Li<sub>2</sub>MgPuSe<sub>4</sub> [P2/m, #10]
functional: HSE06
computed least direct gap: 1.35 eV

Cs<sub>2</sub>VI<sub>2</sub>Cl<sub>4</sub> [Immm, #71]
functional: HSE06
computed least direct gap: 1.42 eV

AgPuO(PO<sub>4</sub>) [C2/c, #15]
functional: HSE06
computed least direct gap: 2.71 eV

zinc-blende gallium(III) nitride [F-43m, #216]
functional: HSE06
computed least direct gap: 3.00 eV
computed band gap with spin-orbit coupling: 3.00 eV
lab value: band gap 3.3 eV (zincblende, extrapolated to 0 K), band gap 3.23 eV (zincblende, direct, modulated photoreflectance)

Bi2FeGaO6 [P1]
functional: r²SCAN+U
computed least direct gap: 2.55 eV

Sc<sub>2</sub>TiO<sub>5</sub> [Cmc2<sub>1</sub>, #36]
functional: r²SCAN0
computed least direct gap: 6.21 eV
density: 3.68 g/cm³
energy above competing phases: -4 meV/atom

C18H16FeNO3Re [P-1]
functional: r²SCAN+rVV10
computed least direct gap: 1.49 eV
computed band gap with spin-orbit coupling: 1.38 eV

Li4As2O7 [P-1]
functional: r²SCAN
computed least direct gap: 4.68 eV

RbSmGeSe<sub>4</sub> [P2<sub>1</sub>2<sub>1</sub>2<sub>1</sub>, #19]
functional: HSE06
remark: 4f levels left out
computed least direct gap: 2.54 eV
lab value: band gap 2.2 eV

CoMoO3(SeO3)·H2O [P-1]
functional: r²SCAN+U
computed least direct gap: 2.73 eV

CaZnSbF [P4/nmm, #129]
functional: HSE06
computed least direct gap: 0.96 eV
computed band gap with spin-orbit coupling: 0.73 eV
computed least direct gap with spin-orbit coupling: 0.73 eV

ordered Rb<sub>0.5</sub>Li<sub>0.5</sub>NdSe<sub>2</sub> [Cmcm, #63]
functional: HSE06
remark: 4f levels left out
computed least direct gap: 2.28 eV

Ba<sub>4</sub>WO<sub>7</sub> [P2<sub>1</sub>/c, #14]
functional: HSE06
computed least direct gap: 3.94 eV
density: 6.73 g/cm³
energy above competing phases: 9 meV/atom

ordered CuAlTe<sub>1.5</sub>Se<sub>0.5</sub> [C2, #5]
functional: HSE06
computed least direct gap: 2.06 eV
density: 5.10 g/cm³
energy above competing phases: 13 meV/atom

K<sub>2</sub>TiTeO<sub>6</sub> [R3, #146]
functional: HSE06
computed least direct gap: 4.17 eV
computed band gap with spin-orbit coupling: 4.13 eV
computed least direct gap with spin-orbit coupling: 4.17 eV

CuAu<sub>3</sub>F<sub>9</sub> [C222<sub>1</sub>, #20]
functional: HSE06
computed least direct gap: 1.95 eV
computed band gap with spin-orbit coupling: 1.94 eV

CsCeGeS<sub>4</sub> [P2<sub>1</sub>/m, #11]
functional: HSE06
computed least direct gap: 3.44 eV

CsKSnTe<sub>2</sub>Se [P-1, #2]
functional: r²SCAN+rVV10
computed least direct gap: 1.59 eV
computed band gap with spin-orbit coupling: 1.29 eV

chalcopyrite cadmium silicon arsenide [I-42d, #122]
functional: HSE06
computed least direct gap: 1.43 eV
computed band gap with spin-orbit coupling: 1.38 eV
density: 5.03 g/cm³
energy above competing phases: -42 meV/atom
lab value: band gap 1.55 eV (chalcopyrite, 298 K, direct), band gap 1.55 eV (chalcopyrite, at Γ), density 5.12 g/cm³ (chalcopyrite, 298 K, X-ray)

RbAgPu<sub>2</sub>Cl<sub>8</sub> [P2/m, #10]
functional: HSE06
computed least direct gap: 3.46 eV

Zr5Ti7O24 [P2]
functional: r²SCAN
computed least direct gap: 3.30 eV

chalcopyrite manganese germanium diphosphide, structure relaxed at the r²SCAN level
functional: LC-ωPBE
computed least direct gap: 6.78 eV

C<sub>24</sub>H<sub>24</sub>CoN<sub>6</sub>O<sub>4</sub> [P-1, #2]
functional: r²SCAN+rVV10
computed least direct gap: 1.68 eV

Rb6AmO6 [R-3]
functional: r²SCAN
computed least direct gap: 0.51 eV
computed band gap with spin-orbit coupling: 0.53 eV

Cs2NaInCl6 [Fm-3m]
functional: r²SCAN+rVV10
computed least direct gap: 3.77 eV
lab value: optical gap 4.9 eV (powder, UV-vis absorption)

NaSiON [Pca2<sub>1</sub>, #29]
functional: HSE06
computed least direct gap: 5.64 eV
computed band gap with spin-orbit coupling: 5.64 eV

Tl<sub>2</sub>Hg<sub>3</sub>Te<sub>4</sub> [C2/c, #15]
functional: HSE06+D3
computed least direct gap: 1.07 eV
lab value: optical gap 0.9 eV (at an unstated temperature)

barium aluminum tantalate (Ba<sub>2</sub>AlTaO<sub>6</sub>) [P6<sub>3</sub>mc, #186]
functional: HSE06
computed least direct gap: 4.98 eV
computed band gap with spin-orbit coupling: 4.96 eV
density: 7.12 g/cm³
energy above competing phases: 42 meV/atom

C<sub>8</sub>H<sub>8</sub>N<sub>2</sub>O<sub>4</sub>S<sub>2</sub> [P-1, #2]
functional: HSE06
computed least direct gap: 5.19 eV
computed band gap with spin-orbit coupling: 5.19 eV

Li<sub>3</sub>MnCr<sub>2</sub>S<sub>6</sub> [C2/m, #12]
functional: HSE06
computed least direct gap: 0.91 eV

ZnAlON [Pmc2<sub>1</sub>, #26]
functional: r²SCAN
computed least direct gap: 1.59 eV

Li<sub>2</sub>WCl<sub>6</sub> [R-3, #148]
functional: r²SCAN+U+rVV10
computed least direct gap: 1.73 eV
computed band gap with spin-orbit coupling: 1.71 eV